r²SCAN run on AgIn3Sn2 (Cmmm) finished: hull distance = 135 meV/atom, E_coh = 2.66 eV per atom, total density of states (TDOS) at EF = 0.41 per eV per atom, band value of the electronic specific heat coefficient = 5.82 mJ/(mol K²), volumetric mass density = 7.54 g/cm3, formation energy E_f calculated with spin–orbit coupling (SOC) = 0.105 eV per atom
PBEsol+DMFT run on orthorhombic HfMo₃CN₃ (Amm2, no. 38) finished: linear specific heat coefficient γ = 9.560 mJ/(mol K²)
r²SCAN run on monoclinic Pd₈As₂P (C2/m, no. 12) finished: hull distance = 28 meV/atom, E_coh = 4.21 eV per atom, total density of states (TDOS) at EF = 0.28 per eV per atom, band value of the electronic specific heat coefficient = 7.2 mJ/(mol K²), volumetric mass density = 10.31 g/cm3
r²SCAN run on rhombohedral NiRh₄ (R3̄m, no. 166) finished: hull distance = 30 meV/atom, E_coh = 5.25 eV per atom, total density of states (TDOS) at EF = 1.22 per eV per atom, band value of the electronic specific heat coefficient = 14.35 mJ/(mol K²), volumetric mass density = 11.82 g/cm3
PBEsol+DMFT run on cubic NbO (Pm3̄m, no. 221), under an applied pressure of 5 GPa finished: linear specific heat coefficient γ = 2.542 mJ/(mol K²); vs experiment: NbO (ordered defect NaCl, Pm-3m) at ambient pressure: Sommerfeld coefficient = 2.48 mJ/(mol K²)
r²SCAN run on orthorhombic La₂Zn₃In₃ (Pmmm, no. 47) finished: hull distance = 200 meV/atom, E_coh = 2.78 eV per atom, total density of states (TDOS) at EF = 0.51 per eV per atom, band value of the electronic specific heat coefficient = 9.68 mJ/(mol K²), volumetric mass density = 6.92 g/cm3
r2SCAN+rVV10 run on orthorhombic SbSeI (Pnma, no. 62) finished: vibrational entropy at 50 K = 29.1 J/(mol K), vibrational entropy at 100 K = 64.8 J/(mol K), vibrational entropy at 200 K = 110.7 J/(mol K), vibrational entropy at 298 K = 139.5 J/(mol K), vibrational entropy at 600 K = 191.1 J/(mol K), vibrational entropy at 1000 K = 229.2 J/(mol K); vs experiment: standard entropy = 155.2 J/(mol K) (298 K, EMF)
r²SCAN run on tetragonal Ti₅Co₄Cu (P4/mmm, no. 123) finished: hull distance = 22 meV/atom, E_coh = 4.95 eV per atom, total density of states (TDOS) at EF = 0.61 per eV per atom, band value of the electronic specific heat coefficient = 14.5 mJ/(mol K²), volumetric mass density = 6.60 g/cm3